DFT results

1. BePd₂Mn₂ (space group #71): r2SCAN V/N 14 A^3/atom
2. AgAuAl2O4 (space group P-3m1), 2 + 2 superlattice: PET-OMat-S (machine-learned potential) Hill-averaged shear modulus GH 71.24 GPa, Young's modulus (Voigt–Reuss–Hill average) 186.3 GPa, νH 0.308
3. C13H9ClO2 (space group P-1): r2SCAN+rVV10 hull distance 224 meV per atom, atomisation energy per atom 5.28 eV atom⁻¹, D_calc 1.53 g/cm³
4. AgPd₂Y₂ (space group #127): r2SCAN bulk elastic modulus 91 GPa
5. AlAg₃Ca₃ (space group #12): r2SCAN density of states at the Fermi level 0.59 per eV per atom
6. NbLi₃O₃ (space group #14): r2SCAN magnetization M 0.0 μ_B/atom
7. Sn₃Ga₂Sr (space group #131): r2SCAN formation energy per atom -0.2 eV atom⁻¹
8. Sr3(BO3)As (space group P63/mmc), at 300 K: r2SCAN κ_lat 2.8 W m-1 K-1, phonon thermal conductivity of the isotopically pure crystal 2.9 W m-1 K-1, lattice contribution to the thermal conductivity with 100 nm grains 2.2 W m-1 K-1, phonon thermal diffusivity 1.7 mm²/s, volumetric specific heat at constant volume 1.66 MJ/(m³ K), heat-capacity-weighted anharmonic phonon linewidth as a percentage of frequency 2.0
9. Sn₃TeS₈ (space group #166), valence-band holes: HSE06 with spin–orbit coupling maximum power factor per unit relaxation time (PF/τ) at 300 K 23 ×10¹⁰ W/(m K² s), maximum power factor per unit relaxation time (PF/τ) at 600 K 40 ×10¹⁰ W/(m K² s), maximum power factor per unit relaxation time (PF/τ) at 900 K 51 ×10¹⁰ W/(m K² s)
10. (110)-oriented PdPtHfMg surface (space group #216), 6.8-Å-thick slab: r2SCAN workfunction 4.1 eV
11. W₂BiCuO₈ (space group #1), +0.5% isotropic strain within the (001) plane: PBEsol softest optical mode frequency at q = 0 (negative if unstable) 26.82 cm⁻¹, average high-frequency dielectric constant 6.657, orientationally averaged refractive index in the long-wavelength limit 2.580
12. SnZnAg₂Te₃Se (space group #8): r2SCAN+rVV10 (remark: only rough, in a semimetal) second-highest principal plasma energy divided by the highest 0.60
13. Ti2V2In (space group I4/mmm): r2SCAN volume-normalised absorption cross-section of a small spherical particle in water over 400–700 nm 11 μm²/μm³, volume-normalised absorption cross-section of a small spherical particle in water over 700–1350 nm 3.6 μm²/μm³
14. B2 CuZr: r2SCAN m(Zr) 0.41 μ_B, m(Cu) 0.10 μ_B
15. AlGa₂PAs₂ (space group #119): SCAN+rVV10 (remark: doubtful) average electron effective mass 0.10 m₀
16. Fe3As2O8 (space group P-1), +2% biaxial strain in the (001) plane: HISS magnetization M 0.9 μ_B/atom
17. MgGeF₆ (space group #148): r2SCAN B/G 0.77, longitudinal sound velocity vL 4.77 km/s, shear wave velocity 3.29 km/s, mean acoustic wave velocity 3.58 km/s, TD 467 K, minimal lattice thermal conductivity (k_min) 1.2 W m-1 K-1
18. SrBi4Cu3O12 (space group Im-3): HSE06 theoretical E_gap 0.0 eV
19. Cu3Co9O16 (space group C222): r2SCAN+U hull distance 17 meV per atom, D_calc 6.25 g/cm³
20. PtK₂Te₂ (space group #71): r2SCAN+rVV10 average QTAIM atomic volume of K 22.4 Å3, average QTAIM atomic volume of Pt 29.0 Å3, average QTAIM atomic volume of Te 42.5 Å3
21. ordered Rb₀.₅K₀.₅CdP (space group #164): r2SCAN with spin–orbit coupling magnitude of the valence-band spin splitting 0.00 meV, valence-band spin-splitting coefficient α 0.00 eV Å, spin splitting of the conduction band 0.00 meV, spin-splitting parameter α of the conduction band 0.00 eV Å
22. MnLiNa₂F₆ (space group #14): HSE06 theoretical minimum direct band gap 3.58 eV
23. ZnRb₂H₄ (space group #62), lithium interstitial defect: r2SCAN with HSE06 band edges unpaired-electron count n_unp at a net charge of +1 0.00, unpaired-electron count n_unp at a net charge of 0 1
24. PbCsCO₃F (space group #187), +0.5% isotropic strain within the (0001) plane: PET-OMat-S (machine-learned potential) V/N 19 A^3/atom; vs experiment: unstrained PbCsCO3F (P-6m2): volume = 18.35 Å³/atom (293 K, diffraction)
25. GdGaₓSc₁₋ₓO₃ (x = 0.75) (space group #62), chemically disordered alloy: r2SCAN mean Ga–O NN distance 2.00 Å, mean Sc–O NN distance 2.07 Å
26. BiTeO₄ (space group #5), substitutional chlorine impurity at the oxygen site, 4c site (0.1, 0.3, 0.36), most favorable growth conditions for this defect: r2SCAN with HSE06 band edges E_f(q = +1, EF = E_VBM) -0.22 eV, E_f(q = 0, EF = E_VBM) 2.73 eV, E_f(q = -1, EF = E_VBM) 4.76 eV
27. ZrRuGa (space group P-62m): HISS theoretical E_gap 0.0 eV
28. Ti5Ge (space group P63/mmc): r2SCAN (remark: the magnetic order is undecided) largest site-resolved magnetic moment 0.73 μ_B, net magnetization 0.00 T, modulus of the electron spin polarization P(EF) 0.00 %
29. Ag2Mn(CO3)2 (space group R-3): r2SCAN+U+rVV10 V/N 11 A^3/atom
30. Bi₂SnTe (space group #129): r2SCAN+rVV10 centre of gravity of the occupied Bi 6p states with respect to the Fermi energy -2.69 eV, 5s-projected electron count per Te site in the occupied bands 1.8, centre of gravity of the occupied Te 5s states with respect to the Fermi energy -11.43 eV, 5p-projected electron count per Te site in the occupied bands 4.3, centre of gravity of the occupied Te 5p states with respect to the Fermi energy -2.92 eV
31. MnTiF6·6H2O (space group R-3): r2SCAN+U+rVV10 VB1–VB2 splitting in the spin channel of the VBM 0.00 eV, energy offset to the valence-band maximum of the other spin channel 2.32 eV
32. Y₃ONS₂ (space group #12), oxygen antisite on the sulfur site, Wyckoff position 4i (0.22, 0, 0.15): r2SCAN with HSE06 band edges no-phonon line energy for electron trapping by the defect in charge state +1 2.99 eV, relaxation energy for electron capture in charge state +1 0.65 eV, mean phonon energy ħω for electron capture at q = +1 37 meV, lower bound on the HR factor for electron capture at charge +1 17.4, classical activation energy for non-radiative electron capture by a centre of charge +1 2.13 eV, photoluminescence peak energy for radiative recombination of a conduction-band electron with the defect in charge state +1 2.35 eV